Computed values

r2SCAN+rVV10 gives orthorhombic YAlO₃ (100) with a Ruddlesden-Popper Ba₂ZrS₄ (001) overlayer a work of separation W_sep of 1.26 J/m2, a shortest nearest-neighbor distance across the interface of 2.56 angstrom and an interface dipole of -0.909 eV. r2SCAN+rVV10 with HSE06 band edges predicts that a cubic MgPd (110)/orthorhombic PdS₂ (001) Schottky contact (remark: this method failed a lab check: a barrier's change between two metals on one substrate) has a Schottky barrier height for electrons of 0.28 eV and a Schottky barrier height for holes of 0.63 eV. r2SCAN+rVV10 predicts that Cu9In11Se20 [I-4] has a conduction-band effective mass of 1.05 m₀. r2SCAN shifted to the HSE06 gap + SOC gives TlPbTeI [#160] a RI (long-wavelength limit) of 3.35, an optical permittivity ε_opt of 11.2, a refractive index at 589 nm of 4.21, an optical birefringence (λ → ∞) of 0.035, a birefringence at 589 nm of 0.055 and an optical absorption edge at 1 μm⁻¹ (direct transitions only) of 1.03 eV. r2SCAN predicts that CaMg₁₄Cu [#38] has an average partial charge on calcium by Bader partitioning of 1.19 e and an average partial charge on copper by Bader partitioning of -2.77 e. r2SCAN predicts that Sr2Ir4InGe3 [P-4m2] has a colour parameter L* of 78, a color coordinate a* of 1, a CIE 1976 b* coordinate of 2 and a C* (CIELAB color) of 2. r2SCAN+rVV10 gives Cd₂Zn₂TeSe₃ [#5] an energy above the hull (EAH) of 25 meV atom⁻¹, a cohesive energy (E_coh) of 2.78 eV per atom, a mass density of 5.62 g cm⁻³ and a heat of formation with spin-orbit effects included of -0.696 eV per atom. r2SCAN gives La₄FeCo₂NiSi₄ [#111] a net spin moment of 0.09 μB per atom. r2SCAN gives AgAl₂ [#156] a density of electronic states at ε_F of 0.29 per eV per atom. r2SCAN gives Y₃Pd₇As₄ [#12] an E_f of -0.98 eV per atom. HSE12s gives Cs4TlBr5 [I4] a V/N of 47.1 Å³ per atom. r2SCAN gives Cu₃AsSe₂S₂ [#5] (remark: may be too low, without LO-TO splitting) a largest phonon frequency in the Brillouin zone of 310 cm^-1. r2SCAN+rVV10 gives K₃CrPu₂Se₆ [#12] an energy above the hull (EAH) of 49 meV atom⁻¹, a cohesive energy (E_coh) of 4.06 eV per atom and a mass density of 5.62 g cm⁻³. r2SCAN+rVV10 gives Zr₃RhO(0 4 1) [#63] a workfunction of 3.65 eV. LDA gives LaBi₃(1 0 0) [#139] (9.4 Å slab) (remark: doubtful: it includes the strain energy of another functional's geometry) a surface energy of 0.76 J/m2. r2SCAN gives Cs4Nb3Si4O17 [C2/m] a volume magnetization μ_0M of 0.027 T. r2SCAN gives Zr₁₂Co₆Sb [#204] a minimum Zr–Co interatomic distance of 2.38 angstrom and a minimum Zr–Sb interatomic distance of 3.21 angstrom. r2SCAN predicts that CaPt₂B₂C [#139] has an EFG tensor eigenvalue V_zz for Ca of 1.38 ×10²¹ V/m², a calcium electric field gradient (EFG) asymmetry parameter of 0.00, an absolute value of the nuclear quadrupole coupling constant of calcium of 1.37 MHz, a highest nuclear quadrupole resonance frequency of calcium of 0.293 MHz, an EFG tensor eigenvalue V_zz for B of -1.99 ×10²¹ V/m² and a boron electric field gradient (EFG) asymmetry parameter of 0.00. HSEsol predicts that MnGa₄ [#229] has a Mn spin moment of 2.63 μ_B. Experiment gives it an ordered moment of 0.8 μB (cubic PtHg4 type, for Mn, 1.5 K, neutron powder diffraction). r2SCAN predicts that BaZn₆Ga₁₂ [#166] has an EFG tensor eigenvalue V_zz for Ba of -6.72 ×10²¹ V/m², a barium electric field gradient (EFG) asymmetry parameter of 0.00, an absolute value of the nuclear quadrupole coupling constant of barium of 38.3 MHz, a highest nuclear quadrupole resonance frequency of barium of 19.2 MHz, an EFG tensor eigenvalue V_zz for Zn of -2.38 ×10²¹ V/m² and a zinc electric field gradient (EFG) asymmetry parameter of 0.85. r2SCAN predicts that CaNi₆Sn₆ [#71] has a Re(ε) at 633 nm of 5.0 and an imaginary part of the relative permittivity at 633 nm of 17. r2SCAN+rVV10 gives C18H15ISn [P-1] an average partial charge on tin by Bader partitioning of 1.55 e, an average partial charge on carbon by Bader partitioning of -0.10 e, an average partial charge on hydrogen by Bader partitioning of 0.05 e and an average partial charge on iodine by Bader partitioning of -0.47 e. r2SCAN+rVV10 gives orthorhombic InPO₄ (010) with a tetragonal MgH₂ (101) overlayer a work of separation W_sep of 1.97 J/m2, a shortest nearest-neighbor distance across the interface of 1.71 angstrom and an interface dipole of -0.89 eV. r2SCAN predicts that Na6H5F [C2/m] has an electron effective mass m_e* at 10° to [101] of 0.79 m₀ and an electron effective mass perpendicular to that direction of 0.65 m₀.